r2SCAN+U run on Fe1 Mg3 O8 Si2 (Pmc21, no. 26) finished: modulus of elasticity in shear = 72.9 GPa, Young's modulus = 185 GPa, Poisson coefficient = 0.27, theoretical density = 3.53 g/cm³, bulk modulus −V(∂P/∂V) = 132 GPa, universal anisotropy index A^U = 0.32; vs observed: Mg1.5Fe0.5SiO4 (alloy, wadsleyite, Imma): bulk modulus = 173 GPa (298 K, isothermal)
r2SCAN run on orthorhombic perovskite BiInO3 (Pna21, no. 33) finished: modulus of elasticity in shear = 48.2 GPa, Young's modulus = 125 GPa, Poisson coefficient = 0.30, theoretical density = 8.73 g/cm³, bulk modulus −V(∂P/∂V) = 98.4 GPa, universal anisotropy index A^U = 0.64
r2SCAN+rVV10 run on C12H16NiO2S8 (P-1, no. 2) finished: modulus of elasticity in shear = 6.5 GPa, Young's modulus = 16.5 GPa, Poisson coefficient = 0.28, theoretical density = 1.81 g/cm³, bulk modulus −V(∂P/∂V) = 11.5 GPa, universal anisotropy index A^U = 2.8
r2SCAN+rVV10 run on Ag4 Hf1 Te4 (I-42m, no. 121) finished: modulus of elasticity in shear = 13.6 GPa, Young's modulus = 37.0 GPa, Poisson coefficient = 0.36, theoretical density = 6.97 g/cm³, bulk modulus −V(∂P/∂V) = 43.2 GPa, universal anisotropy index A^U = 0.23
r2SCAN run on As2 Ca1 O6 (P-31m, no. 162) finished: modulus of elasticity in shear = 73 GPa, Young's modulus = 185 GPa
r2SCAN run on Cu1 N1 Ti2 (Cmcm, no. 63) finished: modulus of elasticity in shear = 92.2 GPa, Young's modulus = 237 GPa, Poisson coefficient = 0.28, theoretical density = 5.99 g/cm³, bulk modulus −V(∂P/∂V) = 181 GPa, universal anisotropy index A^U = 0.60
r2SCAN run on ferrite (Fe) finished: modulus of elasticity in shear = 66.5 GPa, Young's modulus = 177 GPa, Poisson coefficient = 0.33, theoretical density = 7.88 g/cm³, bulk modulus −V(∂P/∂V) = 177 GPa, universal anisotropy index A^U = 1.3; vs observed: shear modulus = 81.6 GPa (293 K), Young's modulus = 205 GPa (polycrystal, mean of compiled measurements), Poisson's ratio = 0.29 (Armco iron), density = 7.86 g/cm³ (pure), bulk modulus = 170 GPa (isothermal)
r2SCAN run on Al4 Cu1 Pd1 Sr2 (Amm2, no. 38) finished: modulus of elasticity in shear = 36.9 GPa, Young's modulus = 90.5 GPa, Poisson coefficient = 0.23, theoretical density = 4.26 g/cm³, bulk modulus −V(∂P/∂V) = 53.5 GPa, universal anisotropy index A^U = 0.57
r2SCAN run on C2 Nb3 (Fddd, no. 70) finished: modulus of elasticity in shear = 120 GPa, Young's modulus = 308 GPa, Poisson coefficient = 0.28, theoretical density = 7.66 g/cm³, bulk modulus −V(∂P/∂V) = 236 GPa, universal anisotropy index A^U = 0.09
r2SCAN+rVV10 run on As3 Ge1 In1 Zn1 (Cm, no. 8) finished: modulus of elasticity in shear = 36 GPa, Young's modulus = 92 GPa
r2SCAN run on C18 Pd1 Rh17 V36 (P-6m2, no. 187) finished: modulus of elasticity in shear = 110 GPa, Young's modulus = 289 GPa
r2SCAN run on Na2LiP3O9·4H2O (P-1, no. 2) finished: modulus of elasticity in shear = 16.4 GPa, Young's modulus = 41.9 GPa, Poisson coefficient = 0.28, theoretical density = 2.11 g/cm³, bulk modulus −V(∂P/∂V) = 29.9 GPa, universal anisotropy index A^U = 0.50
r2SCAN run on Mo1 Si4 Ti1 (F222, no. 22) finished: modulus of elasticity in shear = 135 GPa, Young's modulus = 322 GPa
r2SCAN run on Ti2CS (P63/mmc) finished: modulus of elasticity in shear = 141 GPa, Young's modulus = 339 GPa; vs observed: shear modulus = 125 GPa (211 MAX phase), Young's modulus = 292 GPa (hexagonal MAX phase, polycrystal, 298 K, sound velocities)
r2SCAN+rVV10 run on C10H8CoN2O6V2 (P-1, no. 2) finished: modulus of elasticity in shear = 11.4 GPa, Young's modulus = 29.9 GPa, Poisson coefficient = 0.31, theoretical density = 2.16 g/cm³, bulk modulus −V(∂P/∂V) = 20.3 GPa, universal anisotropy index A^U = 8.1
r2SCAN+rVV10 run on Mg1 Na4 Si2 Te6 (C2, no. 5) finished: modulus of elasticity in shear = 16.4 GPa, Young's modulus = 40.6 GPa, Poisson coefficient = 0.24, theoretical density = 4.13 g/cm³, bulk modulus −V(∂P/∂V) = 25.9 GPa, universal anisotropy index A^U = 0.27
r2SCAN run on La4CuGa3 (P4/mmm) finished: modulus of elasticity in shear = 26.7 GPa, Young's modulus = 68.9 GPa, Poisson coefficient = 0.29, theoretical density = 6.56 g/cm³, bulk modulus −V(∂P/∂V) = 55.1 GPa, universal anisotropy index A^U = 0.55
r2SCAN run on F1 K2 O10 Sc1 Si4 (I4/m, no. 87) finished: modulus of elasticity in shear = 41.7 GPa, Young's modulus = 106 GPa, Poisson coefficient = 0.27, theoretical density = 2.68 g/cm³, bulk modulus −V(∂P/∂V) = 74.7 GPa, universal anisotropy index A^U = 1.7
r2SCAN run on Ba3B2Te6 (R-3c) finished: modulus of elasticity in shear = 8 GPa, Young's modulus = 22 GPa
r2SCAN run on Au2 Bi1 Sb3 (R-3, no. 148) finished: modulus of elasticity in shear = 27 GPa, Young's modulus = 72 GPa
r2SCAN+rVV10 run on Hf1 Se4 Ta2 (Pnnm, no. 58) finished: modulus of elasticity in shear = 74 GPa, Young's modulus = 184 GPa
r2SCAN run on Ca2 In1 Zn6 (P-3m1, no. 164) finished: modulus of elasticity in shear = 13.6 GPa, Young's modulus = 37.9 GPa, Poisson coefficient = 0.39, theoretical density = 5.60 g/cm³, bulk modulus −V(∂P/∂V) = 58.2 GPa, universal anisotropy index A^U = 22
r2SCAN run on Cu1 F7 Sr2 (C2/c, no. 15) finished: modulus of elasticity in shear = 10.9 GPa, Young's modulus = 29.8 GPa, Poisson coefficient = 0.36, theoretical density = 4.08 g/cm³, bulk modulus −V(∂P/∂V) = 33.6 GPa, universal anisotropy index A^U = 6.5
r2SCAN run on Ag1 La2 Pd3 Sn4 (P-4m2, no. 115) finished: modulus of elasticity in shear = 28.6 GPa, Young's modulus = 78.1 GPa, Poisson coefficient = 0.36, theoretical density = 8.48 g/cm³, bulk modulus −V(∂P/∂V) = 95.0 GPa, universal anisotropy index A^U = 0.35
r2SCAN run on SrMg5Ge2 (Immm) finished: modulus of elasticity in shear = 36.2 GPa, Young's modulus = 85.8 GPa, Poisson coefficient = 0.19, theoretical density = 3.15 g/cm³, bulk modulus −V(∂P/∂V) = 45.6 GPa, universal anisotropy index A^U = 0.05
r2SCAN run on Pd3 Pt1 Si4 Sr2 (P-4m2, no. 115) finished: modulus of elasticity in shear = 43.3 GPa, Young's modulus = 114 GPa, Poisson coefficient = 0.32, theoretical density = 7.20 g/cm³, bulk modulus −V(∂P/∂V) = 103 GPa, universal anisotropy index A^U = 0.84
r2SCAN run on Pb3 Th5 (P63/mcm, no. 193) finished: modulus of elasticity in shear = 32.9 GPa, Young's modulus = 86.1 GPa, Poisson coefficient = 0.31, theoretical density = 11.5 g/cm³, bulk modulus −V(∂P/∂V) = 74.1 GPa, universal anisotropy index A^U = 0.39
r2SCAN run on Pd5 Pt5 Zn2 (C2/m, no. 12) finished: modulus of elasticity in shear = 59.1 GPa, Young's modulus = 162 GPa, Poisson coefficient = 0.37, theoretical density = 15.3 g/cm³, bulk modulus −V(∂P/∂V) = 210 GPa, universal anisotropy index A^U = 0.91
r2SCAN+rVV10 run on C8H5BrO4 (P-1, no. 2) finished: modulus of elasticity in shear = 9.7 GPa, Young's modulus = 24.8 GPa, Poisson coefficient = 0.29, theoretical density = 2.14 g/cm³, bulk modulus −V(∂P/∂V) = 13.7 GPa, universal anisotropy index A^U = 6.2
r2SCAN+U run on Gd4MgMnCr2O12 (P-1) finished: modulus of elasticity in shear = 100 GPa, Young's modulus = 254 GPa
r2SCAN run on CrCoGa4 (P4/mmm) finished: modulus of elasticity in shear = 60 GPa, Young's modulus = 149 GPa
r2SCAN+rVV10 run on Se1 Sn5 Te4 (I4/mmm, no. 139) finished: modulus of elasticity in shear = 31.0 GPa, Young's modulus = 76.3 GPa, Poisson coefficient = 0.23, theoretical density = 6.38 g/cm³, bulk modulus −V(∂P/∂V) = 47.5 GPa, universal anisotropy index A^U = 2.5